## Al1 Li3 Sr2 (space group P6_3/mmc)
DFT-PBE results
ρ_calc: 2.20 g cm⁻³
E_compound − E_competing phases: 15 meV/atom
atomisation energy per atom: 1.99 eV/atom
DOS at EF: 0.67 per eV per atom

## C3 N1 Ta4 (space group Pm-3m)
DFT (r2SCAN) results
ρ_calc: 14.63 g cm⁻³
E_compound − E_competing phases: 81 meV/atom
atomisation energy per atom: 8.21 eV/atom
DOS at EF: 0.33 per eV per atom

## In1 N4 Sc3 (space group I4/mmm), under biaxial strain of +1% in the (001) plane
PET-MAD-S 1.6 (machine-learned potential) results
volume: 11.8 Å^3/atom

## Cs2Pt3Se4 (space group Fmmm)
DFT-PBE results
volume: 31.5 Å^3/atom

## Bi1 Cr2 O8 Y1 (space group F222)
r2SCAN+U fit to orders, Monte Carlo results
TC (energy-mapping method): 59 K

## Ge1 O1 S2 Sr1 (space group P2_12_12_1)
DFT (r2SCAN) results
volume: 21.6 Å^3/atom

## Al1 Cu1 Ti2 (space group P3m1)
DFT (r2SCAN) results
in-plane ρ0 × λ (⊥ c): 13.84 10⁻¹⁶ Ω m²
out-of-plane (c-axis) ρλ product: 50.34 10⁻¹⁶ Ω m²

## K2ZnF4 (space group I4/mmm)
DFT (r2SCAN) results
volume: 15.3 Å^3/atom
observed: volume 15.42 Å³/atom (diffraction)

## Cs2 F4 Pb1 (space group Aea2)
r2SCAN, of the electrons alone, at long wavelengths results
refractive index (RI): 1.583
birefringence δ: 0.028

## Ca1 In4 Rh1 (space group Pmma)
DFT (r2SCAN) results
volume: 23.0 Å^3/atom

## As2 Na2 Ni1 Ru1 (space group Ibam)
DFT (r2SCAN) results
calculated energy gap: 0.00 eV

## Br6 La1 Na1 Sr1 (space group P3)
DD-r2SCANH with spin-orbit coupling results
excess of the smallest direct bandgap over the fundamental bandgap at the DD-r2SCANH level: 0.00 eV

## 3C-SiC (space group F-43m), +2.4% uniaxial strain along [110]
MS2 results
remark: doubtful: the result may have an error that comes from the set-up or the analysis
electron effective mass: 0.30 m₀
observed: unstrained SiC (zincblende, F-43m): electron mass 0.31 m_e

## Hg2As3Cl (space group C2/c)
r2SCAN+rVV10 results
lowest zone-center optical phonon frequency: 28 cm⁻¹
highest zone-centre vibrational frequency including the LO shift: 265 cm⁻¹

## Li1 P1 Pd5 (space group P4/mmm)
DFT (r2SCAN) results
calculated energy gap: 0.00 eV

## NaUVO6 (space group Cmcm)
r2SCAN+rVV10 results
minimum optical vibrational frequency: -40 cm⁻¹
highest zone-centre vibrational frequency including the LO shift: 1035 cm⁻¹